First-principles data

At the DFT (r2SCAN) level, SnO2 (space group P21, #4) (remark: without LO-TO splitting) shows a top zone-centre optical mode of 933 cm⁻¹. As measured, SnO2 (rutile, P42/mnm) has a highest zone-centre phonon of 779.2 cm⁻¹ (powder, Raman).

At the DFT (PBEsol) level, BaCrF6 (space group R-3m, #166) ((0001) plane strained biaxially by -0.5%) (remark: without LO-TO splitting) shows a top zone-centre optical mode of 607 cm⁻¹.

According to DFT (r2SCAN), Sr2Bi2O5 (space group P21/c) (remark: without LO-TO splitting) has a top zone-centre optical mode of 607 cm⁻¹.

According to r2SCAN+U+rVV10, Cs3Fe2Br9 (space group P63/mmc, #194) (remark: without LO-TO splitting) has a top zone-centre optical mode of 244 cm⁻¹.

At the r2SCAN+rVV10 level, CuMnIn2Se4 (space group I-42m, #121) (remark: has imaginary modes; without LO-TO splitting) shows a top zone-centre optical mode of 209 cm⁻¹.

According to DFT (PBEsol), Sc3Pd2Zn3 (space group P-62m, #189) (remark: without LO-TO splitting) has a top zone-centre optical mode of 260 cm⁻¹.

At the DFT (PBEsol) level, NaHg2GaS4 (space group I-42m, #121) (remark: without LO-TO splitting) shows a top zone-centre optical mode of 346 cm⁻¹.

According to PET-OMAD-S (machine-learned potential), Cs2RbTlCl4 (space group I4/mmm, #139) (under uniaxial strain of -1% in the [001] direction) (remark: without LO-TO splitting) has a top zone-centre optical mode of 145 cm⁻¹.

At the PET-OMat-S (machine-learned potential) level, FeGaAl (space group I4mm, #107) (remark: without LO-TO splitting) shows a top zone-centre optical mode of 358 cm⁻¹.

At the r2SCAN+D3(BJ) level, CuZn2AlS4 (space group I-42m, #121) (remark: without LO-TO splitting) shows a top zone-centre optical mode of 444 cm⁻¹.

At the hybrid DFT (HSE06) level, MgHgTe2 (space group I-42d, #122) (at p = 1 GPa) (remark: without LO-TO splitting) shows a top zone-centre optical mode of 264 cm⁻¹.

According to DFT-LDA, Rb2InBiBr6 (space group Fm-3m, #225) (remark: without LO-TO splitting) has a top zone-centre optical mode of 161 cm⁻¹.

According to CHGNet 0.3.0+D3(BJ) (machine-learned potential), CO2 (space group Pbcn, #60) (remark: without LO-TO splitting) has a top zone-centre optical mode of 2320 cm⁻¹. As measured, CO2 (alpha-CO2 (cubic), Pa-3) has a highest zone-centre phonon of 2344 cm⁻¹ (film, 65 K, infrared transmission spectroscopy).

According to GAM, Ti3AlC (space group Pm-3m, #221) (remark: without LO-TO splitting) has a top zone-centre optical mode of 660 cm⁻¹.

According to DFT (r2SCAN), La4Si2O7Se3 (space group I41/amd, #141) (remark: without LO-TO splitting) has a top zone-centre optical mode of 992 cm⁻¹.

At the r2SCAN+rVV10 level, claudetite II (As2O3) (space group P21/c, #14) (remark: without LO-TO splitting) shows a top zone-centre optical mode of 828 cm⁻¹. Experimentally, As2O3 (P21/c) has a highest zone-centre phonon of 814 cm⁻¹ (Raman).